Y3Cu2Ag (P4/mmm) by r2SCAN -> 450 nm reflectance 35 %, 550 nm reflectance 39 %, 633 nm reflectance 50 %, 650 nm reflectance 53 %
BaNiGe (C2/m) by r2SCAN -> EFG V_zz (Ba) 6.32 ×10²¹ V/m², EFG asymmetry (Ba) 0.85, magnitude of C_Q(Ba) 36.1 MHz, highest pure quadrupole resonance frequency of barium 20.1 MHz, EFG V_zz (Ni) -3.55 ×10²¹ V/m², EFG asymmetry (Ni) 0.26
GaTiSnCl6 (C2) by r²SCAN+U+rVV10 -> density of states effective mass for electrons 10 m_e, effective density of states for electrons at T = 300 K 8.2e+20 per cm³, E(next same-spin CB) − E(lowest CB) 0.01 eV, spin splitting between the conduction band edges 0.60 eV, effective mass of a hole (m*_h) 2.1 m_e, valence band DOS mass 1.4 m_e
3R-WS2 (R3m), O on S's site, site 3a at 0 0 0.25, in the growth that favours it most by r²SCAN+rVV10 with HSE06 band edges -> formation energy at the VBM for charge state 0 0.45 eV
Ag5Pd5Sn2 (Pmm2), Pmm2 ordered phase, 17% dissimilar pairs by MACE-MPA-0 (machine-learned potential) -> ΔE_f -0.21 eV/atom
melt-quenched amorphous Si0.93Mg0.07OxNy (N/(N+O) = 0.4) by r²SCAN+rVV10 (remark: a learned potential made the glass) -> volumetric mass density 2.65 g/cm3
Mg3Pd2Au (P4/mmm) by r2SCAN -> elastic tensor component C11 112 GPa, elastic tensor component C12 93.8 GPa, elastic tensor component C13 95.3 GPa, elastic tensor component C33 108 GPa, elastic tensor component C44 61.6 GPa, elastic tensor component C66 55.8 GPa
Cs2KMnAs2 (Ibam) by HSE06 -> calculated band gap in one spin channel 1.92 eV
AgAuZn (Cm) by r2SCAN -> CIELAB lightness L* 90, CIELAB red-green coordinate a* 4, b* coordinate in CIELAB colour space 9, chroma C* 10
NbRhPtZn (I-4m2) by r2SCAN -> unscreened intraband plasma energy 3.08 eV, lowest unscreened intraband plasma energy over electric-field directions 2.51 eV, lowest plasmon frequency 14.06 eV, solar absorptance of an opaque sample 45 %, visible light transmission (VLT) through a 10 nm film 16 %, width of the hyperbolic region 0.00 eV
CdHe2HfF6 (Fm-3m) by HSE06 -> calculated direct band gap 8.836 eV, polycrystalline shear modulus in the Voigt-Reuss-Hill approximation 23.76 GPa, Young's modulus (Voigt–Reuss–Hill average) 64.07 GPa, elastic stiffness constant C11 154.8 GPa, elastic stiffness constant C12 28.15 GPa, elastic stiffness constant C44 10.56 GPa
CaCrF6 (Fm-3m) by r²SCAN+U -> J_s 0.17 T
SrSnS3 (Pnma), Sn_{Sr}, under the most favorable growth conditions for the defect by r²SCAN with HSE06 band edges (remark: further charges may be stable) -> formation energy (E_F = E_g/2) 0.27 eV
melt-quenched amorphous Hf0.1818Si0.1818N0.1818O0.4545, Nb_{Hf}, site-averaged by HSE06 (remark: this method failed its lab check in oxides; a learned potential made the glass) -> Hubbard correlation energy U_eff of the center with charge 0 0.94 eV
Gd3NiPdAgIn3 (P-6) by r2SCAN -> DOS(E_F) 0.68 per eV per atom
Sn2O3 (R-3), holes by HSE06 with spin–orbit coupling -> Seebeck coefficient (1e+18 cm⁻³ doping, 600 K) 532 uV/K, Seebeck coefficient (1e+19 cm⁻³ doping, 600 K) 335 uV/K, Seebeck coefficient (1e+20 cm⁻³ doping, 600 K) 156 uV/K, Seebeck coefficient (1e+21 cm⁻³ doping, 600 K) 65 uV/K
La2ZnSn (P21/m) by r2SCAN -> magnetization M 0.00 μ_B/atom
MnCoNiGe (F-43m) by r2SCAN -> μ_Mn 3.64 μ_B, μ_Co 1.57 μ_B, μ_Ni 0.73 μ_B [measured: MnCoNiGe (alloy, Fm-3m): ordered moment 2.95 μB (for Mn, 6 K, neutron powder diffraction), ordered moment 0.97 μB (for Co, 6 K, neutron powder diffraction)]
Sc2Fe3Ge (P63/mmc) by r2SCAN -> mean atomic volume 14.9 Å3/atom
YInAl2N4 (C2/m) by PET-OMat-S (machine-learned potential) -> ΔE_f -0.86 eV/atom
CoGeTe (Pbca) by r2SCAN -> avg. Bader vol. (Co) 12.4 Å3, avg. Bader vol. (Ge) 16.5 Å3, avg. Bader vol. (Te) 24.4 Å3
TaRh (Pmma), (100) surface, 20.4 Å thin film by WC (remark: doubtful: it includes the strain energy of another functional's geometry) -> surface energy per unit area 2.50 J/m2
Pd6BP (P-31c) by r2SCAN -> imaginary part of the dielectric constant due to interband transitions at 0.5 eV 76, imaginary part of the dielectric constant due to interband transitions at 0.75 eV 48, imaginary part of the dielectric constant due to interband transitions at 1 eV 30, imaginary part of the dielectric constant due to interband transitions at 1.25 eV 29, imaginary part of the dielectric constant due to interband transitions at 1.5 eV 26, imaginary part of the dielectric constant due to interband transitions at 2 eV 15
UCo4B (P6/mmm), (0001) surface, terminated by 3 Co, with UB2 beneath by r2SCAN -> vacuum work function 4.55 eV
Tutton salt Cs2Zn(SO4)2·6H2O by r²SCAN shifted to the HSE06 gap -> optical absorption edge at 1 μm⁻¹ (direct transitions only) 7.97 eV, calculated absorption edge offset above E_g 1.21 eV, optical absorption edge at 10 μm⁻¹ (direct transitions only) 8.82 eV, direct absorption coefficient at 589 nm 0.00 per μm, ideal solar conversion efficiency of a 0.5 micron thick PV cell without phonon-assisted absorption 0.0 %
6H-Ba3FeIr2O9 by r²SCAN+U (remark: metallic, and in good metals electrons carry most of the heat) -> Pugh's ductility index (B/G) 2.34, speed of sound (longitudinal) 5.16 km/s, sound velocity v_T (shear mode) 2.69 km/s, mean sound speed 3.01 km/s, θ_D 376 K, theoretical minimum κ_L 1.0 W/m·K
NiAs-type IrSn by PBEsol with spin–orbit coupling -> temperature coefficient of resistance (TCR) at 300 K 0.34 % per K, ρ(77 K) 2.7 μΩ-cm, ρ_wire (8 nm, 300 K, best of three axes) 21 μΩ-cm, current-weighted MFP at 300 K 9.5 nm, transport relaxation time τ_tr (Drude model, 300 K) 11 fs, electronic thermal conductivity from the Wiedemann–Franz law at 300 K 57 W/m·K
Mg2GeO4 (P-3m1) by v2-sregTM -> m_h* (harmonic average over directions) 7.684 m_e
HfGeO4(001) (I41/a)/TeO2(100) (P41212) by r²SCAN+rVV10 with HSE06 band edges -> valence band offset E_v(HfGeO4) − E_v(TeO2) -1.45 eV, conduction band offset E_c(HfGeO4) − E_c(TeO2) 0.66 eV
CdI2-type HfS2, Ta_{Hf} by r²SCAN+rVV10 with HSE06 band edges -> number of unpaired electrons in the +1 charge state 0.00, number of unpaired electrons in the 0 charge state 1, number of unpaired electrons in the -1 charge state 0.00
CaMg3Ta2N6 (C2/m) by r2SCAN -> minimum tantalum–nitrogen bond distance d_min 1.92 Å, minimum magnesium–nitrogen bond distance d_min 2.13 Å, minimum calcium–nitrogen bond distance d_min 2.32 Å
Ba2VN3 (Cmce), V vacancy, in the growth that favours it most by r²SCAN with HSE06 band edges (remark: further charges may be stable) -> formation energy at the VBM for charge state +3 0.47 eV, formation energy at the VBM for charge state +2 1.28 eV, formation energy at the VBM for charge state +1 1.72 eV, formation energy at the VBM for charge state 0 3.29 eV, formation energy at the VBM for charge state -2 6.94 eV, formation energy at the VBM for charge state -3 9.47 eV